DFT results

According to r2SCAN meta-GGA, Pd₆AlSe₂ (space group #107) has an a-axis resistivity at 300 K of 65 micro-ohm cm and a ρ_c(300 K) of 150 micro-ohm cm.
According to Stillinger-Weber (force field), ordered Cd₀.₂Zn₀.₈Te (space group #44) has a minimum optical phonon frequency ω_min at the Γ point (imaginary modes negative) of 46.20 cm-1.
According to r²SCAN+rVV10, KY(TeO3)2 (space group Pnma) has a cell volume per atom of 16.9 A^3/atom. As measured, KY(TeO3)2 (Pnma) has a volume of 17.39 Å³/atom (298 K, diffraction).
According to r2SCAN meta-GGA, Mg3Ti2VN6 (space group P-1) has an E_above_hull of 20 meV atom⁻¹, a cohesive energy of the solid of 5.42 eV per atom and a density of 4.35 g/cm³.
At the r2SCAN meta-GGA level, Sr₃Mg₂CdZn₃Sb₆ (space group #157) shows a shear modulus of 24 GPa and an elastic modulus (E) of 62 GPa.
At the r2SCAN meta-GGA level, Hf₂Mn₄Si₅ (space group #72) shows a density of 7.79 g/cm³, a ΔE vs. competing phases of -4 meV atom⁻¹, a cohesive energy of the solid of 5.01 eV per atom and a D(E_F) of 0.31 per eV per atom.
According to r2SCAN meta-GGA, a dilute solid solution of manganese in L12 Cu₃Ag (space group #221) (remark: it replaces Ag; with a chemical potential of 0.0 eV for the replaced atom) has a solution energy relative to the elemental solute of -0.35 eV.
At the HSE12 level, CaFe₂Si₂ (space group #139) (+1% uniaxial strain along [100]) (remark: doubtful) shows a total energy per atom referenced to zero strain of 0.675 meV atom⁻¹ and a uniaxial stress (+ tensile, − compressive) of 1.325 GPa.
At the r2SCAN meta-GGA level, Y₃Rh₈Bi (space group #160) shows an imaginary part of the interband dielectric function at 0.5 eV of 108, an imaginary part of the interband dielectric function at 0.75 eV of 81, an imaginary part of the interband dielectric function at 1 eV of 55, an imaginary part of the interband dielectric function at 1.25 eV of 56, an imaginary part of the interband dielectric function at 1.5 eV of 49 and an imaginary part of the interband dielectric function at 2 eV of 24.
At the r2SCAN meta-GGA level, Sc₃IrZn (space group #63) shows a bulk modulus of 94 GPa.
At the r²SCAN with hybrid band edges level, Ga₀.₈Tm₀.₂O₁.₅ on top of GaN (remark: a learned potential made the glass; 4f levels left out) shows a valence band offset (GaN relative to Ga₀.₈Tm₀.₂O₁.₅) of 1.08 eV.
At the HSE06 + spin-orbit coupling level, Mg0.125Zn0.875O/ZnO on ZnO(0001) (remark: this method failed a lab check: barrier for holes) shows a valence band offset (Mg₀.₁₂₅Zn₀.₈₇₅O relative to ZnO) of -0.0928 eV.
According to r2SCAN meta-GGA, K₂Cd(CO₃)₂ (space group #166) has a u_rms of O along c at 298 K of 0.157 Å and a u_rms,⊥c(O, 298 K) of 0.120 Å.
At the r2SCAN meta-GGA level, La₂IrAl₈ (space group #123) shows a real permittivity ε′ at 633 nm of -0.52 and an imaginary part of the dielectric constant at a wavelength of 633 nm of 24.
According to PET-OMat-S (machine-learned potential), MnCo₂In (space group #225) (on the lattice of MnCo2Al) has a bulk modulus of 352 GPa.
At the HSE06+D3 level, SrBi2O4 (space group C2/m) (-1% biaxial strain in the (100) plane) shows a cell volume per atom of 18.6 A^3/atom.
At the r²SCAN with HSE06 band edges level, antisite Al on the Zn sublattice (Al_Zn) in defect chalcopyrite ZnAl₂Se₄ (remark: further charges may be stable) shows a trap level E_t − E_v (1−/1+) of 3.09 eV and a trap depth E_c − E_t (1−/1+) of 0.21 eV.
According to r²SCAN with HSE06 band edges, N on O's site in BiInO3 (space group Pna21) (site 4a at 0.05 0.61 0.46) has a trap level E_t − E_v (1−/0) of 1.14 eV and a trap depth E_c − E_t (1−/0) of 3.04 eV.
At the r2SCAN meta-GGA level, Ni₄Co₂AuIn₃ (space group #6) (+0.75% biaxial strain in the (001) plane) shows a DOS within ~0.2 eV of E_F of 0.596 states/eV per atom, a spin polarization near E_F of -26.33 % and a max. atomic spin moment m_s of 2.087 μ_B.
According to r²SCANh, Cd₂HgS₃ (space group #186) has a computed direct gap E_g,dir of 1.393 eV.
At the r2SCAN meta-GGA level, CuAlTeSe (space group #24) shows an elastic stiffness constant C44 of 38.7 GPa, an elastic stiffness constant C55 of 39.2 GPa and an elastic stiffness constant C66 of 39.0 GPa.
According to r²SCAN+U, Na2FeTeO6 (space group R3) has an E_above_hull of 16 meV atom⁻¹, a density of 4.41 g/cm³ and a SOC-corrected formation energy of -1.553 eV per atom.
At the r2SCAN meta-GGA level, MoAl₇ (space group #10) shows a density of 3.787 g/cm³, an average nearest-neighbor distance of 2.759 Å, a lattice parameter a of 4.834 Å, a length of lattice vector b of 2.806 Å, a unit-cell edge length c of 9.314 Å and a conventional unit cell angle β of 98.77 deg.
At the MS-B86bl level, TaReGe (space group #189) (remark: doubtful: it includes the strain energy of another functional's geometry) shows an E_form of -0.20 eV per atom.